Simulation summary

crystal  symmetry  system  observed  functional  result
C3NbTaV  I4mm, no. 107  -  -  GGA-PBEsol  elastic constant C33 648.1 GPa; elastic constant C44 174.3 GPa; Drude plasma energy (mean over directions) 5.726 eV; Drude plasma energy (in the basal plane) 6.571 eV; Drude plasma energy (along c) 3.462 eV; resistivity times mean free path, ρλ (mean over directions) 8.844 10⁻¹⁶ Ω m²
Co6TiW  P-6m2, no. 187  -  -  GGA-PBEsol  elastic constant C33 539.7 GPa; elastic constant C44 127.4 GPa; Poisson's ratio (Hill average) 0.278; longitudinal speed of sound in a polycrystal 6.543 km/s; transverse speed of sound in a polycrystal 3.628 km/s; elastic Debye temperature 540.1 K
rhombohedral GeTe  -  +1.6% (0001) biaxial strain  unstrained GeTe (R3m): Poisson's ratio 0.27 (resonant ultrasound spectroscopy at room temperature); unstrained GeTe (rhombohedral, R3m): longitudinal speed of sound 3.384 km/s (ceramic, 300 K, ultrasonic flaw detector)  GGA-PBEsol  elastic constant C33 55.35 GPa; elastic constant C44 19.10 GPa; energy relative to the unstrained cell 4.051 meV/atom; mean in-plane stress, positive in tension 1.539 GPa; Poisson's ratio (Hill average) 0.265; longitudinal speed of sound in a polycrystal 3.397 km/s
InN3ScY  P3m1, no. 156  -  -  GGA-PBEsol  elastic constant C33 343.3 GPa; elastic constant C44 89.12 GPa; Poisson's ratio (Hill average) 0.260; longitudinal speed of sound in a polycrystal 7.172 km/s; transverse speed of sound in a polycrystal 4.085 km/s; elastic Debye temperature 579.9 K
TaSiC2  P-4m2  -  -  GGA-PBEsol  elastic constant C33 334.7 GPa; elastic constant C44 64.49 GPa; Poisson's ratio (Hill average) 0.339; longitudinal speed of sound in a polycrystal 6.356 km/s; transverse speed of sound in a polycrystal 3.138 km/s; elastic Debye temperature 456.5 K
Ga2InN3  I-4m2, no. 119  -  -  GGA-PBEsol  elastic constant C33 235.0 GPa; elastic constant C44 113.2 GPa; Poisson's ratio (Hill average) 0.290; Vickers hardness (empirical estimate) 12.32 GPa; longitudinal speed of sound in a polycrystal 6.530 km/s; transverse speed of sound in a polycrystal 3.549 km/s
Hf2TiC3  P-3m1  -  -  r²SCAN  elastic constant C33 491.1 GPa; elastic constant C44 191.9 GPa; Drude plasma energy (mean over directions) 3.723 eV; Drude plasma energy (in the basal plane) 3.697 eV; Drude plasma energy (along c) 3.773 eV; resistivity times mean free path, ρλ (mean over directions) 26.00 10⁻¹⁶ Ω m²
IO3Rb  R3m, no. 160  -  -  r²SCAN  elastic constant C33 39.69 GPa; elastic constant C44 18.67 GPa; Poisson's ratio (Hill average) 0.240; longitudinal speed of sound in a polycrystal 3.297 km/s; transverse speed of sound in a polycrystal 1.927 km/s; elastic Debye temperature 240.3 K
KPZn  P63/mmc, no. 194  -  -  GGA-PBEsol  elastic constant C33 52.37 GPa; elastic constant C44 17.88 GPa; Poisson's ratio (Hill average) 0.214; longitudinal speed of sound in a polycrystal 5.048 km/s; transverse speed of sound in a polycrystal 3.045 km/s; elastic Debye temperature 348.8 K
wurtzite GeSi  P63mc, no. 186  -  -  GGA-PBE  elastic constant C33 173.2 GPa; elastic constant C44 44.55 GPa; Poisson's ratio (Hill average) 0.190; Vickers hardness (empirical estimate) 8.342 GPa; longitudinal speed of sound in a polycrystal 6.175 km/s; transverse speed of sound in a polycrystal 3.819 km/s
rutile MgF2  P42/mnm  -  C33 204.7 GPa (sellaite, single crystal), C44 55.2 GPa (single crystal, 298 K, ultrasonic pulse), Poisson's ratio 0.269, longitudinal speed of sound 7.4 km/s (rutile, polycrystal), transverse speed of sound 4.164 km/s (rutile, polycrystal, 298 K, ultrasonic pulse), Debye temperature 602 K (rutile, from elastic constants)  GGA-PBEsol  elastic constant C33 201.1 GPa; elastic constant C44 53.04 GPa; Poisson's ratio (Hill average) 0.281; longitudinal speed of sound in a polycrystal 7.342 km/s; transverse speed of sound in a polycrystal 4.051 km/s; elastic Debye temperature 606.2 K
GeMgN2  R3m, no. 160  -1.2% (0001) biaxial strain  -  GGA-PBEsol  elastic constant C33 317.9 GPa; elastic constant C44 49.00 GPa; energy relative to the unstrained cell 3.888 meV/atom; mean in-plane stress, positive in tension -4.179 GPa; Poisson's ratio (Hill average) 0.296; longitudinal speed of sound in a polycrystal 7.437 km/s
wurtzite ZnO  P63mc  -  C33 221 GPa (hexagonal, single crystal, 293 K, ultrasonic), C44 42.47 GPa (single crystal, 300 K), Poisson's ratio 0.358 (hexagonal, polycrystal, 293 K), longitudinal speed of sound 6340 m/s, transverse speed of sound 2.95 km/s (zincite), Debye temperature 410 K (zincite, from elastic constants)  GGA-PBEsol  elastic constant C33 216.3 GPa; elastic constant C44 35.27 GPa; Poisson's ratio (Hill average) 0.377; longitudinal speed of sound in a polycrystal 5.903 km/s; transverse speed of sound in a polycrystal 2.624 km/s; elastic Debye temperature 387.3 K
B8YZr3  P6/mmm, no. 191  -  -  GGA-PBEsol  elastic constant C33 419.4 GPa; elastic constant C44 244.9 GPa; highest zone-centre vibration of the computed cell 786.0 cm⁻¹; energy of mixing from YB2 and ZrB2 in the P6/mmm structure 7.488 meV/atom; Poisson's ratio (Hill average) 0.131; longitudinal speed of sound in a polycrystal 9.445 km/s
C2HfTa  P4/nmm, no. 129  -  -  GGA-PBEsol  elastic constant C33 671.5 GPa; elastic constant C44 192.8 GPa; Poisson's ratio (Hill average) 0.199; longitudinal speed of sound in a polycrystal 6.540 km/s; transverse speed of sound in a polycrystal 4.009 km/s; elastic Debye temperature 583.3 K
C2MoNbTa  R3m, no. 160  -  -  GGA-PBEsol  elastic constant C33 481.7 GPa; elastic constant C44 142.3 GPa; Drude plasma energy (mean over directions) 5.640 eV; Drude plasma energy (in the basal plane) 5.255 eV; Drude plasma energy (along c) 6.341 eV; resistivity times mean free path, ρλ (mean over directions) 8.732 10⁻¹⁶ Ω m²
AsSiW  P4/nmm, no. 129  -  -  GGA-PBE  elastic constant C33 279.4 GPa; elastic constant C44 93.12 GPa; Poisson's ratio (Hill average) 0.295; longitudinal speed of sound in a polycrystal 5.228 km/s; transverse speed of sound in a polycrystal 2.819 km/s; elastic Debye temperature 374.2 K
Ti  P6/mmm, no. 191  -  C33 228.4 GPa (300 K, measured polycrystal stiffness), C44 70.5 GPa (300 K, measured polycrystal stiffness); Ti (P63/mmc): Poisson's ratio 0.31 (polycrystal, 298 K, typical value, isotropic), longitudinal speed of sound 6000 m/s (293 K), transverse speed of sound 3182 m/s (293 K); Ti (phase not stated): Debye temperature 420 K (low temperature limit)  GGA-PBEsol  elastic constant C33 261.0 GPa; elastic constant C44 56.23 GPa; Poisson's ratio (Hill average) 0.272; longitudinal speed of sound in a polycrystal 6.508 km/s; transverse speed of sound in a polycrystal 3.643 km/s; elastic Debye temperature 475.2 K
Al5RuTa2  P4/mmm, no. 123  -  -  GGA-PBEsol  elastic constant C33 242.2 GPa; elastic constant C44 92.29 GPa; Poisson's ratio (Hill average) 0.282; longitudinal speed of sound in a polycrystal 5.695 km/s; transverse speed of sound in a polycrystal 3.140 km/s; elastic Debye temperature 418.6 K
N3Ta2W  P-62m, no. 189  -  -  GGA-PBEsol  elastic constant C33 645.9 GPa; elastic constant C44 163.6 GPa; Drude plasma energy (mean over directions) 4.464 eV; Drude plasma energy (in the basal plane) 3.907 eV; Drude plasma energy (along c) 5.408 eV; resistivity times mean free path, ρλ (mean over directions) 11.82 10⁻¹⁶ Ω m²
MgTe2Zn  P-4m2, no. 115  -  -  GGA-PBEsol  elastic constant C33 60.23 GPa; elastic constant C44 20.25 GPa; Poisson's ratio (Hill average) 0.335; longitudinal speed of sound in a polycrystal 3.716 km/s; transverse speed of sound in a polycrystal 1.853 km/s; elastic Debye temperature 198.0 K
FIPb  P4/nmm, no. 129  -  -  GGA-PBEsol  elastic constant C33 13.89 GPa; elastic constant C44 9.88 GPa; Poisson's ratio (Hill average) 0.245; longitudinal speed of sound in a polycrystal 2.193 km/s; transverse speed of sound in a polycrystal 1.274 km/s; elastic Debye temperature 141.7 K
Al2N4ScY  R3m, no. 160  -  -  GGA-PBEsol  elastic constant C33 479.9 GPa; elastic constant C44 137.8 GPa; Poisson's ratio (Hill average) 0.237; longitudinal speed of sound in a polycrystal 9.025 km/s; transverse speed of sound in a polycrystal 5.297 km/s; elastic Debye temperature 798.1 K
AuGaO2  P63/mmc  -  -  GGA-PBEsol  elastic constant C33 458.9 GPa; elastic constant C44 28.56 GPa; Poisson's ratio (Hill average) 0.349; longitudinal speed of sound in a polycrystal 4.944 km/s; transverse speed of sound in a polycrystal 2.378 km/s; elastic Debye temperature 347.9 K
PtSnO2  R-3m  -  -  GGA-PBEsol  elastic constant C33 304.4 GPa; elastic constant C44 17.58 GPa; Drude plasma energy (mean over directions) 4.508 eV; Drude plasma energy (in the basal plane) 5.235 eV; Drude plasma energy (along c) 2.484 eV; resistivity times mean free path, ρλ (mean over directions) 14.05 10⁻¹⁶ Ω m²